## CsSb2Se4 (P-1, no. 2)
r2SCAN+rVV10 results
theoretical band gap: 1.18 eV

## WMoIr2Ru4 (Amm2), on the lattice of WMoIr2Co4
GGA-PBEsol results
theoretical band gap: 0.00 eV

## InGeSe (R-3m)
HSE06 results
theoretical band gap: 0.75 eV

## Ba4ZnCd (P2/m, no. 10)
HISS results
theoretical band gap: 0.00 eV

## MoRu3 (Pmm2, no. 25)
MS-PBEl results
theoretical band gap: 0.00 eV

## YCoGe (P4/nmm, no. 129)
r²SCAN results
theoretical band gap: 0.00 eV
experiment: YCoGe (Pnma): band gap = 0 eV (a metal, no gap)

## Sr2U3S8 (C2/m, no. 12)
r2SCAN+rVV10 results
theoretical band gap: 0.00 eV

## MnSnSe4 (C2/m, no. 12)
HSE06 results
theoretical band gap: 0.00 eV

## NaFeO6Cl (P312, no. 149)
r2SCAN+rVV10 results
theoretical band gap: 0.67 eV

## RbCuCdS2 (Cmme, no. 67)
HSE06 results
theoretical band gap: 3.07 eV

## BaCrO4 (barium chromate(VI)) (I41/a, no. 88), under uniaxial strain of -1% in the [100] direction
r²SCAN results
theoretical band gap: 2.70 eV
experiment: unstrained BaCrO4 (Pnma): band gap = 2.63 eV (powder, UV-visible diffuse reflectance)

## zinc-blende boron monoarsenide, biaxial ε_∥ = +1%, (110) plane
DD-r2SCANH results
theoretical band gap: 1.79 eV
experiment: unstrained BAs (F-43m): band gap = 1.8 eV (approximate value)